r2SCAN meta-GGA gives NiAuGa4 (P4/mmm) an electrons per atom (filled shells, Ni 3d) of 8.9, a band centre from the Fermi level (filled shells, Ni 3d) of -2.36 eV, an electrons per atom (filled shells, Au 5d) of 9.5, a band centre from the Fermi level (filled shells, Au 5d) of -5.51 eV, an electrons per atom (filled shells, Ga 4s) of 1.1 and a band centre from the Fermi level (filled shells, Ga 4s) of -6.68 eV.
r2SCAN+U gives K3VF6 (C2/m) a mean Bader charge (K) of 0.90 e, a mean Bader charge (V) of 2.11 e and a mean Bader charge (F) of -0.80 e.
r2SCAN meta-GGA gives Hf4GaSb (P4/mcc) an interband ε2 (3 eV) of 15 and an interband ε2 (5 eV) of 8.1.
LAK gives CoIrSi4 (P4/mmm) a volume of 13.9 Å³/atom.
r2SCAN meta-GGA gives D03 Fe3Si an energy of formation of -0.20 eV/atom. Measurements on it find a formation enthalpy of -103.2 kJ/mol (298 K, calorimetry by Sommer).
r2SCAN meta-GGA gives Zr5MnBi3 (P-62m) a sizes of spin moments (with spin-orbit coupling, Mn) of 3.33 μB.
r2SCAN meta-GGA gives Th3Au2Si4 (C2/m) a states at the Fermi level per eV per atom of its element (Th 6d) of 0.36, a states at the Fermi level per eV per atom of its element (Th 5f) of 0.19, a states at the Fermi level per eV per atom of its element (Au 5d) of 0.041 and a states at the Fermi level per eV per atom of its element (Si 3p) of 0.081.
r2SCAN+rVV10 predicts that CaYbI4 (P2/m) has an electron mass (at 4° from a) of 0.52 m_e, an electron mass (along b) of 0.53 m_e and an electron mass (at 4° from the normal to the ab plane) of 0.84 m_e.
r2SCAN+rVV10 with HSE06 band edges gives Fm-3m Al(111) on I-42m Cu2CdSnTe4(101), fit 4 (remark: this method failed a lab check: a barrier's change between two metals on one substrate) an electron barrier of 0.150 eV and a hole barrier of 0.363 eV.
PBEsol+DMFT gives Ti2FeAuCo2Al2 (P-4m2) (remark: not the ground state) a largest lasting moment of a d shell in the paramagnet of 0.731 μB, a largest instantaneous moment of a d shell of 1.684 μB and a mass enhancement of the quasiparticles of 1.907.
r2SCAN meta-GGA predicts that TiNi6Pb (P4/mmm) (using the TiNi6Ge cell parameters) has an elastic constant C33 of 382.9 GPa, an elastic constant C44 of 149.3 GPa, a Poisson's ratio (Hill average) of 0.324, a longitudinal speed of sound in a polycrystal of 6.284 km/s, a transverse speed of sound in a polycrystal of 3.209 km/s and an elastic Debye temperature of 478.4 K.
r2SCAN meta-GGA gives Sn-119 Moessbauer spectrometry of Sc5Sn3 (P6_3/mcm) an isomer shift against CaSnO3 or SnO2 (Sn) of 1.78 mm/s, a quadrupole splitting (Sn) of -1.00 mm/s, a field gradient Vzz (Sn) of 12.0 ×10²¹ V/m² and a field gradient's asymmetry (Sn) of 0.21.
r2SCAN+rVV10 gives InSbSe2 (R-3m) (at T = 300 K) a median free path (heat carriers) of 5.6 nm, a median speed (heat carriers) of 1.8 km/s and a median lifetime (heat carriers) of 2.9 ps.
HSE06 hybrid DFT predicts that the (110) surface plane of MgPd5Al4 (P4/mmm) (8.6 Å thin film) has a work function of 4.63 eV.
r2SCAN meta-GGA gives Fe5ZnGa2 (I4/mmm) a density of 8.06 g/cm³.
r2SCAN meta-GGA predicts that Fe3N (C2221) has a density of 7.20 g/cm³, an energy above competing phases of 76 meV/atom, a cohesive energy of 4.71 eV/atom and a states at Fermi level of 0.44 per eV per atom. In the lab, Fe3N (P6322) shows a density of 7.353 g/cm³ (X-ray density).